Computed values

CdAs₂ (No. 14) by r2SCAN+rVV10 shifted to the HSE06 gap -> refractive index n_c at 589 nm 3.47, refractive index n at 589 nm for polarisation normal to (100) 3.78, refractive index along the b axis at 589 nm 3.88
ZrCe₂Ca₃N₆ (No. 12) by DFT-r2SCAN -> nearest-neighbour Zr–N distance 2.28 Å, nearest-neighbour Ce–N distance 2.40 Å, nearest-neighbour Ca–N distance 2.51 Å
Ru₃Zr₂Sb₂ (No. 160) by DFT-r2SCAN (remark: signs depend on the cell's orientation) -> electronic contribution to the Pockels coefficient r33 -0.60 pm/V, electronic contribution to the Pockels coefficient r51 -0.07 pm/V, electronic contribution to the Pockels coefficient r22 -0.84 pm/V, electronic contribution to the Pockels coefficient r13 -0.07 pm/V
rock-salt ZrC (Fm-3m) by rVV10 -> polycrystalline shear modulus G 157 GPa, E (polycrystalline average) 380 GPa, ν (polycrystalline) 0.207, elastic constant C11 445 GPa, elastic constant C12 102 GPa, elastic constant C13 102 GPa; vs measured: shear modulus = 170 GPa (cubic, polycrystal, 293 K), Young's modulus = 390 GPa (cubic, 300 to 700 K), Poisson's ratio = 0.2, C11 = 472 GPa (cubic, single crystal, 298 K), C12 = 98.7 GPa (rock salt, single crystal)
Ca3MgNi8 (R3m) by DFT-r2SCAN -> Ca 3d partial density of states at the Fermi level per eV per Ca atom 0.23, Ni 3d partial density of states at the Fermi level per eV per Ni atom 0.83
CuSe₆Br₂ (No. 2) by DFT-HSE06 -> calculated minimum direct band gap 1.25 eV
ordered Hf₀.₇₅Zr₀.₂₅O₂ (No. 2), Al(Zr) by DFT-HSE06 -> (+/-) defect level above the top of the valence band 1.02 eV, (+/-) defect level below the bottom of the conduction band 4.49 eV
GeTeSe (No. 71) by r2SCAN+rVV10 -> EFG tensor eigenvalue V_zz for Se -39.4 ×10²¹ V/m², EFG asymmetry parameter η at the Se site 0.39
Ag₃GeP₇ (No. 11) by DFT-r2SCAN -> single-axis rms displacement u_rms (Ag, 0 K) 0.044 Å, single-axis rms displacement u_rms (Ge, 0 K) 0.043 Å, single-axis rms displacement u_rms (P, 0 K) 0.048 Å
GaAu₂Zn (No. 194) by DFT-HSE06 -> N(E) within ~0.2 eV of E_F 0.160 states/eV per atom
BaSr2S3 (P-3m1) by r2SCAN+rVV10 shifted to the HSE06 gap -> long-wavelength index of refraction 2.09, optical permittivity ε_opt 4.36, index of refraction n for 589 nm light 2.17, static electronic birefringence 0.004, optical anisotropy Δn (589 nm) 0.005, Abbe number V_d 17
ThCoGa (P-62m) by PBEsol + SOC -> electron–phonon mass-enhancement parameter λ 0.38, relative contribution of the three lowest phonon branches to λ 18 %, superconducting transition temperature 0.17 K, anisotropic superconducting transition temperature 0.16 K, critical temperature T_c estimated with McMillan's equation 0.20 K, Allen-Dynes superconducting critical temperature 0.20 K
luzonite-type In₀.₇₅Ga₀.₂₅As (No. 215), (331) facet by r2SCAN+rVV10 (remark: may be polar) -> specific surface energy 0.88 J/m²
PuIBrCl (No. 44) by r2SCAN+rVV10 shifted to the HSE06 gap -> n (E ∥ a, λ = 589 nm) 2.03, refractive index along the b axis at 589 nm 1.86, refractive index n_c at 589 nm 1.90
Bi₃Pt₃Sr (No. 176) by r2SCAN+rVV10 -> reflectance (λ = 450 nm) 40 %, reflectance (λ = 550 nm) 50 %, reflectance (λ = 633 nm) 51 %, reflectance (λ = 650 nm) 50 %
WHfMgO₆ (No. 102) by DFT-r2SCAN -> band gap pressure coefficient 14.2 meV/GPa, calculated volume deformation potential of the band gap a_V -2.62 eV, calculated logarithmic volume derivative of the minimum direct bandgap -2.99 eV, bulk modulus B 184 GPa
C₅H₁₀ClNO (No. 19) by DFT-HSE06 -> calculated bandgap 5.89 eV
AuCs₃Cl₂ (No. 71) by r2SCAN+rVV10 -> bulk modulus B 14 GPa
Ru₃PuB₂ (No. 191) by DFT-r2SCAN -> magnitude of the B quadrupole coupling constant 0.068 MHz, position of the highest-frequency peak in the boron NQR spectrum 0.034 MHz
Zn3O2Se (P42/mnm) by r2SCAN+rVV10 -> density 5.56 g/cm3, E_compound − E_competing phases 114 meV per atom, E_coh per atom 3.51 eV atom⁻¹
NiFeP (No. 129) by DFT-r2SCAN -> average net Bader charge per Fe atom 0.38 e, average net Bader charge per Ni atom 0.29 e, average net Bader charge per P atom -0.66 e
IrRuMo₃Nb₃ (No. 25) by PET-OMat-S (machine-learned potential) -> lowest q = 0 optical phonon frequency ν_opt (minus sign if imaginary) 105.6 cm⁻¹
SnSb₃ (No. 166), (0001) facet, 11.0 Å film by DFT-HSE06 -> work function Φ 4.61 eV
Pd₂LuSi (No. 62), (101) facet by DFT-r2SCAN -> work function Φ 3.35 eV
KSnSO₄F (No. 2), hole-type charge carriers by r2SCAN + SOC -> thermoelectric power at 900 K and a carrier density of 1e+18 cm⁻³ 696 uV/K, thermoelectric power at 900 K and a carrier density of 1e+19 cm⁻³ 498 uV/K, thermoelectric power at 900 K and a carrier density of 1e+20 cm⁻³ 302 uV/K, thermoelectric power at 900 K and a carrier density of 1e+21 cm⁻³ 120 uV/K
CaHOBr (No. 186) by DFT-HSE06 -> mean atomic volume 17.6 Å^3/atom
Zr₂Si₀.₅Ir₀.₅ (No. 140), statistically disordered mixed crystal by DFT-r2SCAN -> mean atomic volume 19.7 Å^3/atom
Na₆AsF₁₂ (No. 2) by DFT-r2SCAN -> mean atomic volume 13.4 Å^3/atom
Al₃MnTa₂ (No. 194) by r2SCAN+rVV10 -> mean atomic volume 15.1 Å^3/atom
ScAgTe₂ (No. 164) by HSE06 + SOC -> S_undoped(300 K) 398 uV/K, S_undoped(600 K) 172 uV/K, S_undoped(900 K) 98 uV/K
Al₆NbTi (No. 123) by DFT-HSE06 -> ΔE_f -0.47 eV atom⁻¹
CuTiHf₂ (No. 123) by DFT-r2SCAN (remark: metallic, and in good metals electrons carry most of the heat) -> bulk modulus divided by modulus of rigidity 2.37, longitudinal sound velocity 4.21 km s⁻¹, v_t 2.19 km s⁻¹, average acoustic velocity 2.45 km s⁻¹, Θ_D 277 K, minimum lattice thermal conductivity 0.69 W m⁻¹ K⁻¹